According to r2SCAN, orthorhombic LuCuGa2 [Cmcm, orthorhombic] has a principal EFG component Vzz at the Lu site of 0.84 ×10²¹ V/m², an EFG asymmetry parameter η at the Lu site of 0.01, a magnitude of e²qQ/h at the Lu site of 70.8 MHz, a maximum lutetium nuclear quadrupole resonance (NQR) frequency of 15.2 MHz, a principal EFG component Vzz at the Cu site of 1.26 ×10²¹ V/m² and an EFG asymmetry parameter η at the Cu site of 0.94. At the r2SCAN level, rhombohedral Mn4Ni8Ga3Ge [R-3m, rhombohedral] shows an occupation n_4p per Ga atom of 2.9, a gallium 4p band centre (filled states only, Fermi level at zero) of -4.12 eV, an occupation n_4s per Ge atom of 1.5, a germanium 4s band centre (filled states only, Fermi level at zero) of -10.08 eV, an occupation n_4p per Ge atom of 3.4 and a germanium 4p band centre (filled states only, Fermi level at zero) of -4.68 eV. According to r2SCAN with HSE06 band edges, sulfur on the arsenic site (SAs) in hexagonal trisodium arsenide [P6_3/mmc, hexagonal] (remark: further charges may be stable) has a (+/0) charge transition level above the VBM of 0.73 eV and a (+/0) charge transition level below the CBM of 0.01 eV. At the r2SCAN level, zinc on the gold site (ZnAu) in tetragonal Ba2Pd4AuGe3 [P-4m2, tetragonal] (1-in-4 replacement) shows a substitution energy E_sub of -0.32 eV. At the LDA level, D022 VNi3 [I4/mmm, tetragonal] (under uniaxial strain of +1.6% in the [001] direction) shows a min. optical phonon freq. at Γ (imag. as negative) of 214.3 cm-1. At the r2SCAN shifted to the HSE06 gap level, Sr2Sc2O5 [C2/m] shows a refractive index nb at 589 nm of 1.91, an index of refraction at 55° to the a-axis for a wavelength of 589 nm of 1.91 and a refractive index at 589 nm at 31° to the c axis of 1.98. According to r2SCAN+rVV10, amorphous C61Si28H6N5 at 2.060 g/cm³ (remark: a learned potential made the glass) has a harmonic cV at 100 K of 0.209 kJ/(kg K), a harmonic cV at 150 K of 0.381 kJ/(kg K), a harmonic cV at 200 K of 0.541 kJ/(kg K), a harmonic cV at 250 K of 0.682 kJ/(kg K), a harmonic cV at 300 K of 0.802 kJ/(kg K) and a harmonic cV at 400 K of 0.990 kJ/(kg K). According to r2SCAN+rVV10, Cd3SeS2 [Fdd2] has a root-mean-square displacement of Cd along one axis at 0 K of 0.047 Å, a root-mean-square displacement of Se along one axis at 0 K of 0.046 Å and a root-mean-square displacement of S along one axis at 0 K of 0.054 Å. According to r2SCAN, tetragonal Mn3Zn [P4/mmm, tetragonal] has a volume dependence of the magnetic moment, ∂ln m/∂ln V of 0.59 and an incompressibility K of 85.2 GPa. At the r2SCAN level, FeNi14Zn [Amm2] shows an ωp of 5.41 eV, a √⟨v_F²⟩ of 3.41 ×10⁵ m/s, a ρ0 × λ of 8.58 ×10⁻¹⁶ Ω m², a minimum unscreened plasma frequency of 4.98 eV, a plasma frequency along the direction where it is highest of 5.70 eV and an electrical resistivity times electron mean free path (ρ·λ) for transport along the best axis of 6.98 ×10⁻¹⁶ Ω m². According to r2SCAN+rVV10, the random-alloy phase of InGaSe (In fraction 0.375) [R3m, rhombohedral] has a V/N of 26.4 A^3/atom. At the r2SCAN level, PrRhIn [P-62m] shows a Tc (μ* = 0.10, no 4f moments) of 3.0 K and a Tc (μ* = 0.16, no 4f moments) of 1.4 K. According to r2SCAN with HSE06 band edges, C vacancy in 24R-SiC [R3m] (site 3a at 0 0 0.24) has a zero-phonon energy for hole capture at a centre of charge +1 of 1.49 eV, a relaxation energy for hole capture in charge state +1 of 0.53 eV, an average phonon energy ⟨ħω⟩ for hole trapping at a defect of charge +1 of 66 meV, a S (Huang–Rhys, lower bound) for h⁺ capture at q = +1 of 8.0, a classical activation barrier to radiationless hole capture at a centre of charge +1 of 0.43 eV and a free-to-bound emission peak (radiative hole capture, initial q = +1) of 0.96 eV. According to evGW@r2SCAN, tetragonal CaMoSe4 [I4_1/a, tetragonal] (keeping the SrMoSe4 lattice) has a calculated band gap of 1.49 eV. At the r2SCAN with HSE06 band edges level, a vacancy on the sulfur sublattice (VS) in cubic IrPS [P2_13, cubic] shows a 300 K emission peak width (FWHM) for capture of a CBM electron by the +1 charge state of 0.29 eV. At the r2SCAN level, the (10-10) surface of YNiP [P63/mmc] (ending in half a plane of Y over NiP) shows an E_vac − EF of 2.88 eV. At the r2SCAN+rVV10 level, trigonal NaBaNpBr6 [P-31c, trigonal] shows a magnetization of 0.14 T. At the r2SCAN+rVV10 with HSE06 band edges level, monolayer WSSe (S side down) on Pd(111) (remark: this method failed a lab check: a barrier's change between two contacts, against spectra) shows an electron injection barrier of 0.879 eV and a hole injection barrier of 1.05 eV. At the r2SCAN shifted to the HSE06 gap level, CaLaPH2 [Cmcm] shows a calculated blueshift of the absorption onset from the bandgap of 0.38 eV, a direct absorption edge (α = 10 μm⁻¹) of 2.21 eV, a coefficient of direct absorption for 589 nm light of 7.8 per μm and an ideal PCE at 0.5 μm absorber thickness (direct transitions only) of 25.3 %. At the r2SCAN level, CaCuO2 [Cmmm] (remark: without LO-TO splitting) shows a highest optical phonon frequency at Γ of 580 cm-1. When CaCuO2 (infinite-layer, P4/mmm) is measured, the highest zone-centre phonon is 573 cm⁻¹ (film, 300 K, infrared reflectivity). At the r2SCAN level, tetragonal ScIr5Al4 [P4/mmm, tetragonal] (remark: metallic, and in good metals electrons carry most of the heat) shows a B/G of 2.04, a longitudinal sound velocity of 5.35 km s⁻¹, a transverse wave speed cT of 2.91 km s⁻¹, a mean sound speed of 3.25 km s⁻¹, a characteristic Debye temperature Θ of 401 K and a minimal lattice thermal conductivity (k_min) of 1.1 W/m·K. According to HSE06+D3, monoclinic C22H16N2 [P2_1/c, monoclinic] (at a pressure of 2 GPa) has an a-axis lattice constant of 8.937 Å, a unit-cell parameter b of 7.038 Å, a lattice parameter c of 11.41 Å, a crystallographic density Dx of 1.432 g/cc, an average nearest-neighbor distance ⟨dNN⟩ of 1.147 Å and a shortest bond length from N to its first coordination sphere of 1.322 Å. Experimentally, C22H16N2 (P21/c) has a = 9.059, b = 7.515, c = 12.102 Å (single crystal, 120 K, single-crystal X-ray diffraction, on the paper's own axes). According to HSE06, the (10-10) surface of Y3MnAl3Ge2 [P-62m] (17.9 Å film) (remark: not the ground state; doubtful: it includes the strain energy of another functional's geometry) has a surface energy σ of 1.25 J/m^2. According to PBEsol+DMFT, cesium on the strontium site (CsSr) (6-fold site) in rhombohedral Sr2RuAgO6 [R3, rhombohedral] (1-in-8 replacement) has a largest screened d-shell local moment in the paramagnetic phase of 1.716 Bohr magnetons and a largest instantaneous d-shell moment m_inst of 2.240 Bohr magnetons. At the r2SCAN level, Cs2TeSeS4 [P1] shows an incompressibility of 15 GPa. According to r2SCAN+rVV10, rhombohedral Tl2TiTeO6 [R3, rhombohedral] has an energy above hull (E_hull) of 0.0 meV per atom, a cohesive energy (E_coh) of 4.68 eV/atom, a crystallographic density Dx of 6.81 g/cc and a formation energy with SOC of -1.723 eV/atom. According to SevenNet-l3i5 (machine-learned potential), tetragonal PdAu4Ag3 [I4/mmm, tetragonal] (under biaxial strain of -1.2% in the (001) plane) has a V/N of 17.6 A^3/atom. According to r2SCAN, orthorhombic CaIrGa2Al2 [Pmma, orthorhombic] has a density of states at the Fermi level with spin-orbit coupling of 0.22 per eV per atom. At the r2SCAN+rVV10 level, GeTe(11-20) [R3m] on a SiC(110) [F-43m] substrate shows a W_sep of 2.03 J/m^2, a shortest interatomic distance across the interface of 2.04 Å and a potential step due to the interface dipole of -0.66 eV. According to r2SCAN and r2SCAN+rVV10, monoclinic AgAlP2Se6 [C2, monoclinic] (remark: signs depend on the cell's orientation) has an EO coefficient r12 of 4.02 pm/V, an EO coefficient r61 of 4.01 pm/V, an EO coefficient r22 of -3.72 pm/V, an EO coefficient r32 of 0.85 pm/V, an EO coefficient r43 of 0.32 pm/V and an EO coefficient r41 of 0.21 pm/V. At the PBEsol+DMFT level, rhombohedral NiCr2SnO6 [R3, rhombohedral] shows a largest screened d-shell local moment in the paramagnetic phase of 2.932 Bohr magnetons and a largest instantaneous d-shell moment m_inst of 3.065 Bohr magnetons. At the PBEsol level, monoclinic Pd2CoCuO4 [P2/m, monoclinic] shows a calculated band gap of 0.00 eV.